formula	space group	system	functional	remark	result	experimental value
PdGeSeS₂	C2/m, monoclinic	Se vacancy defect	r²SCAN+rVV10 with HSE06 band edges	further charges may be stable	PL FWHM (300 K, hole capture, initial charge -1) 0.29 eV	-
Ir	P6₃/mmc, hexagonal	-	r²SCAN	-	average surface energy γ_avg of the Wulff particle 2.68 J/m^2; relative area of the most exposed facet family in the Wulff construction 33 %; flatness of the equilibrium crystal shape 1.01; elongation of the equilibrium crystal shape 1; Wulff crystal sphericity 0.94; formation energy of a 5 nm nanoparticle 0.345 eV/atom	-
In₆GaN₇	R3, rhombohedral	+1.2% uniaxial deformation along [1-100]	GFN1-xTB (tight binding)	-	E_strained − E_unstrained 0.680 meV per atom; uniaxial tensile stress (negative in compression) 1.105 GPa	-
Ir₂Pt	Immm, orthorhombic	-	r²SCAN	-	average Bader charge of Ir 0.07 e; average Bader charge of Pt -0.14 e	-
BaO	P6₃/m, hexagonal	-	r²SCAN+rVV10	-	E_form -2.62 eV/atom	BaO (Fm-3m): formation enthalpy = -548 kJ/mol (quoted experimental value)
Zn₃In₂Se₆	R3, rhombohedral	Zn vacancy defect	r²SCAN+rVV10 with HSE06 band edges	-	N_unpaired (q = 0) 0.00; N_unpaired (q = -1) 1; N_unpaired (q = -2) 0.00	-
CsIO₄	Pnma, orthorhombic	-	r²SCAN shifted to the HSE06 gap	-	lowest photon energy with direct absorption coefficient α_dir ≥ 1 μm⁻¹ 5.07 eV; calculated energy difference ΔE (absorption onset minus band gap) 0.42 eV; lowest photon energy with direct absorption coefficient α_dir ≥ 10 μm⁻¹ 5.32 eV; direct absorption coefficient at 589 nm 0.00 per μm; theoretical maximum power conversion efficiency of a 0.5 μm thick solar cell from direct absorption 0.0 %	-
Ba₂SrRu₃O₉	R-3m, rhombohedral	-	r²SCAN	-	unit cell dimension a 5.696 Å; cell parameter along the c axis 21.51 Å; density ρ 6.670 g/cm³; ⟨d_NN⟩ 2.156 Å	-
Sc₆MgFe₂	Immm, orthorhombic	-	r²SCAN	-	E_form 0.01 eV/atom	-
Cs₂TeS₄	C2/m, monoclinic	-	r²SCAN+rVV10	-	calculated E_g (direct) 1.85 eV; calculated energy gap including spin-orbit interaction 1.60 eV	-
CaSi(BO3)2	R-3	La on Ca's site	HSE	-	trap level E_t − E_v (-2/-3) 7.44 eV; trap depth E_c − E_t (-2/-3) 0.41 eV	-
VCrC	P21212	-	r²SCAN	-	average volume of vanadium atoms by Bader partitioning 9.8 Å³; average volume of chromium atoms by Bader partitioning 10.5 Å³; average volume of carbon atoms by Bader partitioning 10.3 Å³	-
In₂S₅	C2/c, monoclinic	-	r²SCAN+rVV10	-	average volume of indium atoms by Bader partitioning 17.6 Å³; average volume of sulfur atoms by Bader partitioning 26.4 Å³	-
CrFeIr	P-6m2	-	r²SCAN	-	resistivity–mean free path product along the worst axis 26.6 ×10⁻¹⁶ Ω m²	-
ZrC₅H₅Br₃	P-1, triclinic	-	r²SCAN+rVV10	-	C24 -2.7 GPa; C25 0.6 GPa; C26 -0.3 GPa; C34 4.6 GPa; C35 -1.8 GPa; C36 2.4 GPa	-
La₂PtGe₃	Pmm2, orthorhombic	K dopant on a La site (next to 8 Ge and 4 Pt), 1 out of 8	BEEF-vdW	doubtful: it includes the strain energy of another functional's geometry	substitution energy 2.43 eV	-
CrNi5Sb	P4/mmm	-	r²SCAN	-	DOS(E_F) (with SOC) 0.54 per eV per atom	-
LaHf₂Zn₉	R-3m, rhombohedral	-	r²SCAN	-	bulk modulus B_0 101 GPa	-
Mg2TaN3	C2/m	-	r²SCAN shifted to the HSE06 gap	-	calculated energy difference ΔE (absorption onset minus band gap) 1.08 eV; lowest photon energy with direct absorption coefficient α_dir ≥ 10 μm⁻¹ 3.68 eV; direct absorption coefficient at 589 nm 0.00 per μm; theoretical maximum power conversion efficiency of a 0.5 μm thick solar cell from direct absorption 2.4 %	-
ScMgCo₄	F-43m, cubic	-	r²SCAN	-	imaginary part of the dielectric constant due to interband transitions at 3 eV 12; imaginary part of the dielectric constant due to interband transitions at 5 eV 6.7	-
BiZn₆InSn₄O₆(1 0 0) surface	Cm, monoclinic	-	r²SCAN	-	r2SCAN energy change on adsorption of H₂O without dissociation -0.16 eV	-
YScO₃	Pnma, orthorhombic	O vacancy defect, on the 8d position, fractional coordinates 0.19, 0.57, 0.69	r²SCAN with HSE06 band edges	further charges may be stable	trap depth E_c − E_t (-1/-2) 0.71 eV	-
SrLaIr₂Ga₂(11-20) surface	P-3m1, trigonal	film 4.3 angstroms in thickness	r²SCAN+rVV10+SOC	doubtful: it includes the strain energy of another functional's geometry	surface energy σ 1.15 J/m^2	-
CaBiVO5	Pbca	-	r²SCAN	-	clamped-ion dielectric permittivity ε(∞) 4.14; ionic dielectric constant 10.0; refraction index 2.03; optical anisotropy Δn 0.055; normal-incidence reflectance below the band gap 0.116; α_e 14.5 Å³ per formula unit	-
Hf4C2SbP	P-6m2	-	r²SCAN	-	centroid of the occupied Sb 5p PDOS (E_F = 0) -3.74 eV; occupation n_3p per P atom 3.8; centroid of the occupied P 3p PDOS (E_F = 0) -3.29 eV	-
Mn₄Al₃Si₅	P2, monoclinic	-	r²SCAN	-	highest magnetic moment on any atom 1.75 μB; magnetization 0.00 T; magnitude of the spin polarisation of the Fermi-level density of states 0.00 %	-
RhO₂(1 1 0) surface	P4₂/mnm, tetragonal	O termination above Rh₂O₂	r²SCAN	-	local magnetic moment of the topmost Rh atoms 0.20 μB	-
Hf3ZrNi2	Fmm2	-	r²SCAN	-	bulk modulus B_0 136 GPa	-
NaSrI₂Br(1 2 1) surface	Pnma, orthorhombic	-	r²SCAN	-	surface energy σ 0.21 J/m^2	-
ordered Sr₀.₅Ca₀.₅Ag	P4/mmm, tetragonal	-	r²SCAN	-	average volume of strontium atoms by Bader partitioning 21.7 Å³; average volume of calcium atoms by Bader partitioning 15.1 Å³; average volume of silver atoms by Bader partitioning 36.2 Å³	-
Y₆P₂TeSe₃	C2/m, monoclinic	-	r²SCAN	-	unscreened free-carrier plasma energy ħω_p 2.67 eV; minimum Drude plasma frequency over polarization directions 1.89 eV; lowest plasmon energy 2.07 eV; width of the transparent region above the plasmon frequency 0.00 eV; localized surface plasmon resonance quality factor −ε_1/ε_2 at 633 nm 0.29; fraction of incident sunlight absorbed by an opaque specimen 51 %	-
Sc₂HfN₂	R-3m, rhombohedral	-	HSE03+SOC	-	average DOS within approximately ±0.2 eV of the Fermi level 0.440 states/eV per atom	-